{"formula": "cubic GaSb(110) with a hexagonal Sm(0001) overlayer", "xc": "r²SCAN+rVV10", "shortest interatomic distance across the interface [Å]": 2.92, "interface dipole Δ [eV]": -0.89}
{"formula": "SrBiSb", "sg": "Cmcm, orthorhombic", "xc": "r²SCAN+rVV10", "product of resistivity and electron mean free path along the least favourable axis [×10⁻¹⁶ Ω m²]": 143}
{"formula": "PI3(10-10) surface", "sg": "P63, hexagonal", "xc": "r2SCAN", "surface energy per unit area [J m⁻²]": 0.05}
{"formula": "BaNiGe", "sg": "C2/m, monoclinic", "measured": "BaNiGe (Pnma): volume = 25.03 Å³/atom (293 K, diffraction)", "xc": "r2SCAN", "cell volume per atom [Å3/atom]": 25.3}
{"formula": "BaSr2CaSb2O", "sg": "I4mm, tetragonal", "case": "CB electrons", "xc": "HSE06 with spin–orbit coupling", "Seebeck coefficient at 600 K and a carrier concentration of 1e+18 cm⁻³ [μV K⁻¹]": -436, "Seebeck coefficient at 600 K and a carrier concentration of 1e+19 cm⁻³ [μV K⁻¹]": -244, "Seebeck coefficient at 600 K and a carrier concentration of 1e+20 cm⁻³ [μV K⁻¹]": -92}
{"formula": "Hf2Zr3Ga", "sg": "P4/mmm, tetragonal", "xc": "r2SCAN", "electronic DOS in a window of about ±0.2 eV centered on the Fermi energy [states/eV per atom]": 1.166, "Drude plasma energy ħω_p averaged over directions [eV]": 4.295, "intraband plasma frequency ω_p (E ∥ ab) [eV]": 4.656, "Drude ħω_p (c-axis component) [eV]": 3.463, "(ρλ)_avg over directions [10⁻¹⁶ Ω m²]": 10.34, "ρλ figure of merit for basal-plane transport [10⁻¹⁶ Ω m²]": 8.523}
{"formula": "Li2CN2", "sg": "I4/mmm, tetragonal", "case": "-1% biaxial strain parallel to (001)", "xc": "LDA", "wavenumber of the lowest-lying optical phonon at the Brillouin zone centre (negative if imaginary) [cm^-1]": 294.8, "⟨ε_∞⟩": 2.854, "orientationally averaged refractive index in the long-wavelength limit": 1.689, "refractive index difference n_e − n_o": 0.466}
{"formula": "MnSnS2", "sg": "R-3m", "xc": "r2SCAN", "volume dependence of the magnetic moment, ∂ln m/∂ln V": 0.59, "inverse volume compressibility [GPa]": 59.3}
{"formula": "Ni3Sn-type LaAl3", "sg": "P63/mmc, hexagonal", "measured": "a = 6.667, c = 4.616 Å (Ni3Sn type, X-ray powder diffraction)", "xc": "vdW-DF2", "cell parameter a [Å]": 6.878, "c-axis lattice parameter [Å]": 4.628}
{"formula": "Zn2SSe", "sg": "R3m, rhombohedral", "case": "-1% biaxial strain parallel to (0001)", "xc": "MACE-MPA-0+D3(BJ) (machine-learned potential)", "elastic strain energy [meV/atom]": 1.909, "mean in-plane normal stress in the tension-positive convention [GPa]": -1.470}
{"formula": "Ca3VN3", "sg": "Cmcm, orthorhombic", "case": "oxygen-for-nitrogen substitution, 8g site at (0.19, 0.62, 0.25)", "xc": "r²SCAN with HSE06 band edges", "remark": "further charges may be stable", "300 K emission peak width (FWHM) for capture of a VBM hole by the 0 charge state [eV]": 0.46}
{"formula": "NaPdH3", "sg": "Pm-3m", "xc": "r2SCAN", "formation enthalpy [eV/atom]": -0.30}